* rhombohedral perovskite potassium niobate, [11-20], [1-100] shear strain component = +4.5%: HSE06 calculated band gap 3.63 eV
* PtPo in R-3m, #166: HSE06 calculated band gap 0.00 eV
* Al2Ti2O7 in C2/c: r2SCAN calculated band gap 4.02 eV
* K2Ca2US6 in C2/m, #12: HSE06 calculated band gap 2.48 eV
* Sc4Ir5Ga in P4/mmm, #123: r2SCAN calculated band gap 0.00 eV
* Bi12O16(AsO4) in I23, #197: r2SCAN calculated band gap 0.00 eV
* KNa2BiO4 in P2/c: HSE06 calculated band gap 2.56 eV
* Ag2Ga2SSe3 in C2, #5: HSE06 calculated band gap 1.59 eV
* Ba2AuSb in Fm-3m: WC calculated band gap 0.60 eV
* Eu3UO7 in P-1: r2SCAN calculated band gap 0.00 eV
* Fe4CoAl2 in R-3m, #166, at 6 GPa: r2SCAN calculated band gap 0.00 eV
* K3LiZr3S8 in R-3m, #166: HSE06 calculated band gap 1.79 eV
* Ca2GaAlO5 in Ima2, #46, chemically disordered alloy: HSE06 calculated band gap 4.66 eV
* In2O(PO4) in P-1, #2: DD-RSH-CAM with spin-orbit coupling calculated band gap 4.31 eV
* Cr2TiO5 in C2/c: HSE06 calculated band gap 3.20 eV
* In7Se10 in R32: HSE06 calculated band gap 1.97 eV
* Li2Fe(CO3)(PO4) in P-1: HSE06 calculated band gap 3.67 eV
* 27R-silicon carbide: DD-r²SCANH calculated band gap 3.29 eV [expt.: SiC (phase not stated): band gap = 3.2 eV]
* NiCu2In in P4/mmm, #123: vdW-DF-C09 calculated band gap 0.00 eV
* IrSb2 in P21/c, #14: G0W0 with spin-orbit coupling calculated band gap 0.85 eV [expt.: band gap = 0.98 eV (polycrystal, from high-temperature transport measurements)]
* Hf4Ti2C3Sb3 in C2/c: r2SCAN calculated band gap 0.00 eV
* Cs2LiPdF6 in C2/m, #12: HSE06 calculated band gap 2.56 eV
* AgGe4Te5 in I4/mmm, #139: r²SCAN+rVV10 calculated band gap 0.00 eV
* Rb2KAsO4 in I-42m: HSE06 calculated band gap 4.78 eV